Computed values

GdPdIn (P-62m); r²SCAN; mass per unit volume: 9.43 g/cm^3; E_hull (compound itself excluded from the hull): -51 meV atom⁻¹; energy of cohesion: 4.37 eV per atom; DOS at the Fermi level: 0.56 per eV per atom
rhombohedral CsBaBr3 (R3c); r2SCAN+rVV10; mean atomic volume: 45 Å^3/atom
CsCl-type IrGa (Pm-3m); PET-OMAD-S (machine-learned potential); longitudinal sound speed in the polycrystalline material: 4.473 km/s; transverse wave speed cT in a polycrystalline solid: 2.137 km/s; Debye temperature ΘD from the average sound velocity: 298.6 K
tetragonal LiC2O2 (I-4); r²SCAN; mass per unit volume: 2.02 g/cm^3; E_hull (compound itself excluded from the hull): 356 meV atom⁻¹; energy of cohesion: 5.56 eV per atom
HfSTe, free-standing 2D crystal, two layers, parallel, Te over Hf; LDA (VWN); density of states within about 0.2 eV of the Fermi energy: 0.235 states/eV per atom
tetragonal In2AsSb (P-4m2); PBE; modulus of rigidity (Hill average): 20.82 GPa; VRH Young's modulus: 53.55 GPa; c11: 72.64 GPa; c12: 20.52 GPa; c13: 32.14 GPa; c33: 60.55 GPa
trigonal LaCd2Ge2 (P-3m1); MACE-MPA-0 (machine-learned potential); lowest optical phonon frequency at Γ (imaginary shown as negative): 61.50 cm^-1
cubic Ta (Im-3m), +2% biaxial strain in the (001) plane; PBEsol; phonon-limited in-plane resistivity ρab at 300 K: 14.39 μΩ cm; c-axis electron-phonon resistivity at 300 K: 13.03 μΩ cm; total EPC strength λ: 0.996; electron mean free path at 300 K: 3.411 nm [experiment: unstrained Ta (Im-3m): resistivity 12.5 μΩ cm, electron–phonon coupling constant 0.69 (empirical, from tunnelling or Tc measurements); unstrained Ta (body-centered cubic, Im-3m): resistivity 13.5 μΩ cm (293 K)]
rutile-type ZrO2; r2SCAN+rVV10; mass per unit volume: 5.33 g/cm^3; E_hull (compound itself excluded from the hull): 74 meV atom⁻¹; energy of cohesion: 7.62 eV per atom [experiment: ZrO2 (phase not stated): density 5.9 g/cm³, cohesive energy 7.573 eV per atom (heats of formation)]
Ge2TeO6 (P-31m); r²SCAN; magnetic moment per atom: 0.0 μB/atom
rhombohedral WVC2 (R3m); MACE-MPA-0 (machine-learned potential); mean atomic volume: 12 Å^3/atom
rhombohedral Bi4B4O3F6 (R32), no spin; r2SCAN+rVV10; computed smallest direct band-gap energy Eg,dir: 0.54 eV
cubic Laves phase CaPt2; PBE; density of states within about 0.2 eV of the Fermi energy: 0.688 states/eV per atom
LiCu4As (Cmcm); r2SCAN+rVV10; ΔHf: -0.2 eV per atom
orthorhombic ZnAlSbSe (Pmn2_1); r2SCAN+rVV10; hole effective mass in the heaviest direction: 9.20 m0; hole density-of-states effective mass: 0.81 m0; VB1–VB2 splitting at the VBM: 1.09 eV; minimum VB1–VB2 splitting over states near the VBM: 0.51 eV; average effective mass of the heavier carrier: 0.32 m0
cubic CaAuSb (F-43m); PBEsol; density of states within about 0.2 eV of the Fermi energy: 0.082 states/eV per atom; modulus of rigidity (Hill average): 31.53 GPa; VRH Young's modulus: 81.55 GPa; c11: 104.4 GPa; c12: 46.40 GPa; c44: 33.34 GPa
cubic SrCu3Mn4O12 (Im-3); r²SCAN; mean atomic volume: 9 Å^3/atom
LiCo2O4 spinel; r2SCAN+rVV10; magnetic moment per atom: 0.1 μB/atom
ZnTe (dopant: P, doping density: 10^19/cm³, growth: 1000 °C at anion share 0.3); HSE (33% exact exchange) with PBEsol spin-orbit shift; acceptor ionization energy EA: 0.0447 eV
SnSiO4 (Pc), +2% biaxial strain in the (001) plane; HSE06@PBE; computed band gap: 4.2 eV
monoclinic AgZnF5 (C2/c); r²SCAN; mass per unit volume: 4.66 g/cm^3; E_hull (compound itself excluded from the hull): 6 meV atom⁻¹; energy of cohesion: 3.03 eV per atom
tetragonal LiBiPt2O4 (P4/nmm); r²SCAN; mean atomic volume: 13 Å^3/atom
orthorhombic Ta2O5 (Pmmn), at 6 GPa; SevenNet-0 (machine-learned potential); mean atomic volume: 14 Å^3/atom [experiment: Ta2O5 (Pmmm) at ambient pressure: volume 12.73 Å³/atom (diffraction)]
rock-salt ZrN (Fm-3m), at 10 GPa; r²SCAN; density of states within about 0.2 eV of the Fermi energy: 0.311 states/eV per atom; Fermi-surface average of vF: 10.80 10⁵ m/s; direction-averaged Drude plasma frequency: 9.158 eV; ⟨ρλ⟩ (orientational average): 6.513 10⁻¹⁶ Ω m² [experiment: ZrN (Fm-3m): plasma energy 7.66 eV (film, 295 K, Drude-Lorentz fit to published optical spectra)]